Table 5. Electron affinity of some elements
Element	EA (kJ/mol)
chlorine	349
argon	unbound
potassium	48
calcium	2.4
scandium	17
titanium	7.3